Simulation summary

PBEsol predicts that SiO2 (space group I41/amd, #141) (ε_[100] = +0.5%, uniaxial) (remark: without LO-TO splitting) has a highest zone-center phonon frequency of 1233 cm-1. Experiment gives unstrained SiO2 (rutile (stishovite), P42/mnm) a highest zone-centre phonon of 967 cm⁻¹ (Raman scattering).